Calculated properties

DFT-PBEsol run on Co2NiCu2Al5 in P4mm, #99, Si at the Al position (Si_{Al}) (site 2 of 5), 20% Si finished: density of states within about 0.4 eV of the Fermi energy = 0.367 states/eV per atom, spin polarisation near the Fermi level = -2.11 %, net spin magnetization integrated over the cell = 0.853 μB, maximum site-projected spin moment = 0.512 μB
DFT-r2SCAN run on RuOsSi2 in P4/mmm, #123 finished: density of states within about 0.4 eV of the Fermi energy = 0.126 states/eV per atom
DFT-PBE run on Ti4Ni4PtGeSi2 in Pm, #6 (remark: doubtful: the average over energy may be far from the value at the Fermi level itself, and can even change the other way) finished: density of states within about 0.4 eV of the Fermi energy = 0.722 states/eV per atom
BLYP run on hcp elemental lithium in P63/mmc, #194, Cd substitutional (Cd_{Li}), 1 in 48 finished: density of states within about 0.4 eV of the Fermi energy = 0.456 states/eV per atom
DFT-PBEsol run on Pb in Fm-3m (remark: doubtful) finished: density of states within about 0.4 eV of the Fermi energy = 0.479 states/eV per atom
DFT-PBEsol run on TiAl2B6 in R-3m, #166 finished: density of states within about 0.4 eV of the Fermi energy = 0.234 states/eV per atom, G_H = 147.1 GPa, Young's modulus (Voigt–Reuss–Hill average) = 359.0 GPa, maximum zone-centre phonon frequency ω_max of the modelled cell = 984.9 1/cm, mixing energy relative to TiB2 and AlB2 in the P6/mmm structure = 67.16 meV atom⁻¹, ν_VRH = 0.220
AM05 run on Na3AgIn2 in Fd-3m, #227, Au at the Ag position (Au_{Ag}), 1 in 4 finished: density of states within about 0.4 eV of the Fermi energy = 0.349 states/eV per atom
DFT-PBE run on body-centered cubic columbium finished: density of states within about 0.4 eV of the Fermi energy = 1.392 states/eV per atom
DFT-PBEsol run on pyrite-type nickel diarsenide in Pa-3, #205 finished: density of states within about 0.4 eV of the Fermi energy = 0.278 states/eV per atom, G_H = 62.66 GPa, Young's modulus (Voigt–Reuss–Hill average) = 162.6 GPa, C11 = 271.9 GPa, C12 = 64.49 GPa, C44 = 44.17 GPa
DFT (LDA) run on Hf2ZrSe3Te3 in P3m1, #156, neutral vacant Zr site (Vac_{Zr}), 36-atom cell finished: density of states within about 0.4 eV of the Fermi energy = 0.287 states/eV per atom
DFT-PBEsol run on CsCl-type RuSi in Pm-3m finished: density of states within about 0.4 eV of the Fermi energy = 0.149 states/eV per atom, G_H = 118.1 GPa, Young's modulus (Voigt–Reuss–Hill average) = 310.1 GPa, C11 = 535.7 GPa, C12 = 146.4 GPa, C44 = 83.54 GPa
DFT-r2SCAN run on IrRhPt6 in P-6m2, #187 finished: density of states within about 0.4 eV of the Fermi energy = 1.563 states/eV per atom
PBE+D3(BJ) run on dilithium cuprate in Imm2, #44 finished: density of states within about 0.4 eV of the Fermi energy = 0.180 states/eV per atom, spin polarisation near the Fermi level = -96.13 %, maximum site-projected spin moment = 0.626 μB; vs lab value: Li2CuO2 (orthorhombic Immm): ordered moment 0.963 μB (single crystal, for Cu, 2 K, single-crystal neutron diffraction)
DFT-PBE run on Pt3Fe in P4/mmm, #123, +3.6% biaxial strain in the (001) plane, other dimensions held finished: density of states within about 0.4 eV of the Fermi energy = 1.056 states/eV per atom, maximum site-projected spin moment = 3.375 μB, ΔE vs. the undeformed cell = 52.43 meV atom⁻¹, direction-averaged in-plane stress σ_ip (positive for tension) = 14.19 GPa; vs lab value: unstrained Pt3Fe (phase not stated): ordered moment 3.3 μB (for Fe)
DFT-PBE run on BiGa3Al2N6 in P3m1, #156 (remark: doubtful) finished: density of states within about 0.4 eV of the Fermi energy = 0.228 states/eV per atom
DFT-PBEsol run on ordered Zr0.5Ti0.5C in P4/mmm, #123 finished: density of states within about 0.4 eV of the Fermi energy = 0.169 states/eV per atom, G_H = 175.0 GPa, Young's modulus (Voigt–Reuss–Hill average) = 423.4 GPa, maximum zone-centre phonon frequency ω_max of the modelled cell = 641.3 1/cm, mixing energy relative to ZrC and TiC in the Fm-3m structure = 99.35 meV atom⁻¹, ν_VRH = 0.209